The electron affinity is 0.33 eV for tantalum, 0.82 eV for tungsten, 0.060 eV for rhenium, 1.08 eV for osmium, 1.56 eV for iridium and 2.13 eV for platinum.